Computed values

formula	symmetry	case	method	remark	result	experiment
Ce6CoBr10	P-1	-	r²SCAN+rVV10	One compound that might be among its lowest competing phases, Ce7CoBr12 (from Alexandria, space group R-3, with 20 atoms in its primitive cell), went uncalculated, so the energy above the hull may be too low	E_above_hull 14 meV atom⁻¹	-
MnHfSb2	P-3m1	-	hybrid DFT (HSE06)	-	theoretical band gap 0.00 eV	-
tavorite LiFe(PO4)(OH)	-	-	r²SCAN+U	-	electric field gradient V_zz at Li 0.115 ×10²¹ V/m²; lithium electric field gradient (EFG) asymmetry parameter 0.57; magnitude of e²qQ/h at the Li site 0.111 MHz; highest pure quadrupole resonance frequency of lithium 0.058 MHz; electric field gradient V_zz at H 3.55 ×10²¹ V/m²; hydrogen electric field gradient (EFG) asymmetry parameter 0.07	-
Ag2CuPSe4	I-4	Ag vacancy, 2c site at fractional coordinates (0, 0.5, 0.25), growth optimized for forming this defect	r²SCAN with HSE06 band edges	-	ΔE_f(q = 0) with the Fermi energy at the VBM 0.46 eV; ΔE_f(q = -1) with the Fermi energy at the VBM 0.52 eV	-
KC3O5N4H	P-1	-	DFT (r2SCAN)	-	hole effective mass at 19° from the c axis 32 m₀	-
BaSr2(O2)3	P-1	-	hybrid DFT (HSE06)	-	theoretical direct band gap 4.54 eV; theoretical band gap including spin-orbit coupling 4.54 eV	-
CdGaSbTe	R3m	at the lattice parameters of HgGaSbTe	MS1	-	theoretical band gap 0.00 eV	-
B20 OsSi	-	(111) facet, outermost layer Si, subsurface 3 Os, from the bulk band edges	hybrid DFT (HSE06)	-	VBM depth below vacuum 5.44 eV	-
CsNbF6	R-3	-	DFT (r2SCAN)	-	⟨q_Bader⟩(Cs) 0.96 e; ⟨q_Bader⟩(Nb) 3.16 e; ⟨q_Bader⟩(F) -0.69 e	-
NaCaMn3Si5O14(OH)	P-1	-	r²SCAN+U	-	electric field gradient V_zz at Na -1.46 ×10²¹ V/m²; sodium electric field gradient (EFG) asymmetry parameter 0.57; magnitude of e²qQ/h at the Na site 3.67 MHz; highest pure quadrupole resonance frequency of sodium 1.93 MHz; electric field gradient V_zz at Ca 3.66 ×10²¹ V/m²; calcium electric field gradient (EFG) asymmetry parameter 0.76	-
FePt6Ga	P4/mmm	-	DFT (r2SCAN)	-	modulus of elasticity in shear 83.2 GPa; Young's modulus (Y) 224 GPa; Poisson's ratio 0.35; theoretical density 18.2 g/cm^3; bulk modulus 244 GPa; elastic anisotropy index Aᵁ 0.26	-
YRuAl3	Pm-3m	-	DFT (r2SCAN)	-	electric field gradient V_zz at Y 9.19 ×10²¹ V/m²; yttrium electric field gradient (EFG) asymmetry parameter 0.00; electric field gradient V_zz at Ru 2.66 ×10²¹ V/m²; ruthenium electric field gradient (EFG) asymmetry parameter 0.00; magnitude of e²qQ/h at the Ru site 29.6 MHz; highest pure quadrupole resonance frequency of ruthenium 8.88 MHz	-
ordered W0.25Mo0.75SeS	P3m1	calculated at 600 K	r²SCAN+rVV10	-	median group velocity v_g of the heat carriers in the direction of maximum thermal conductivity 2.8 km s⁻¹; median relaxation time of heat-carrying phonons along the highest-κ direction 16 ps	-
Ba2Ca3Al5Si5	P-6m2	-	DFT (r2SCAN)	-	elastic stiffness C11 138 GPa; elastic stiffness C12 47.4 GPa; elastic stiffness C13 24.6 GPa; elastic stiffness C33 69.7 GPa; elastic stiffness C44 41.7 GPa	-
calcite-type GaBO3	R-3c	-	hybrid DFT (HSE06)	-	min[E_CB2(k) − E_CB1(k)] for k near the CBM (HSE06, up to 5 eV) 2.14 eV	-
ordered Mg0.5Zn0.5PbTe2	R3m	at the lattice parameters of MgHg2ZnTe4	MACE-MPA-0 (machine-learned potential)	-	lowest zone-centre optic mode frequency (negative when imaginary) -30.65 1/cm	-
ordered AgGa0.5Al0.5	Pmm2	-	DFT (r2SCAN)	-	⟨q_Bader⟩(Ag) -0.42 e; ⟨q_Bader⟩(Ga) -0.01 e; ⟨q_Bader⟩(Al) 0.86 e	-
AlBN2	R3m	-	DFT (PBEsol)	-	lowest zone-centre optic mode frequency (negative when imaginary) 152.7 1/cm; orientation-averaged phonon thermal conductivity at 300 K 44.01 W/mK; in-plane (⊥ c) lattice thermal conductivity at 300 K 48.76 W/mK; κ_l,avg (300 K, no isotope scattering) 44.75 W/mK	-
Fe3Co3Ga2	Pmmm	-	DFT (r2SCAN)	-	imaginary part of the interband dielectric function at 0.5 eV 41; imaginary part of the interband dielectric function at 0.75 eV 52; imaginary part of the interband dielectric function at 1 eV 45; imaginary part of the interband dielectric function at 1.25 eV 24; imaginary part of the interband dielectric function at 1.5 eV 22; imaginary part of the interband dielectric function at 2 eV 21	-
film of Ag(111) on YOF(0001)	-	-	r²SCAN+rVV10	-	shortest film–substrate distance 2.69 Å; interface dipole potential 0.594 eV	-
SnGe2Sb	I41/a	-	r²SCAN+rVV10	-	volume per atom 28.0 Å3/atom	-
CrMoO4F	P4/nmm	-	r²SCAN+U	-	electric field gradient V_zz at F 14.5 ×10²¹ V/m²; fluorine electric field gradient (EFG) asymmetry parameter 0.00	-
LaRu4P12	Im-3	-	rev-vdW-DF2	-	bulk modulus B_0 166 GPa	bulk modulus 172 GPa (filled skutterudite)
YMn8Fe4	Cm	-	DFT (r2SCAN)	-	centroid of the Y-projected phonon DOS 137 1/cm; centroid of the Mn-projected phonon DOS 183 1/cm; centroid of the Fe-projected phonon DOS 204 1/cm	-
Sr3Ir3Si2	Pnma	-	DFT (r2SCAN)	-	formation energy from the elements -0.65 eV atom⁻¹	-
Zn2(TeO3)F2	Pnma	-	DFT (r2SCAN)	-	O 2p orbital occupancy per atom 5.1; mean energy of the filled oxygen 2p states measured from the valence band edge -2.69 eV; F 2p orbital occupancy per atom 5.8; mean energy of the filled fluorine 2p states measured from the valence band edge -3.53 eV	-
Mn2FePtPd2	P4mm	-	DFT (r2SCAN)	not the ground state	cell parameter a 2.867 Å; c 10.67 Å; theoretical density 10.87 g/cm^3; mean nearest-neighbour (NN) spacing 2.681 Å; minimum first-shell distance around Fe 2.654 Å; maximum distance from Fe to its first-shell neighbors 2.867 Å	-
HfTa2VC3	R3m	-	MS0	doubtful: it includes the strain energy of another functional's geometry	formation energy from the elements -0.51 eV atom⁻¹	-
CuAg4Ga7	P-3m1	-	DFT (r2SCAN)	-	ρλ product along the least favorable axis 15.5 ×10⁻¹⁶ Ω m²	-
YHSe	P-6m2	hole carriers	HSE06 with spin–orbit coupling	-	maximum PF/τ at 300 K 2.8 ×10¹⁰ W/(m K² s); maximum PF/τ at 600 K 7.4 ×10¹⁰ W/(m K² s); maximum PF/τ at 900 K 13 ×10¹⁰ W/(m K² s)	-
TaAs2	C2/m	-	DFT (PBEsol)	-	volume per atom 17.7 Å3/atom	-
DyPt4In	F-43m	-	DFT (r2SCAN)	-	⟨q_Bader⟩(Dy) 1.76 e; ⟨q_Bader⟩(Pt) -0.62 e; ⟨q_Bader⟩(In) 0.70 e	-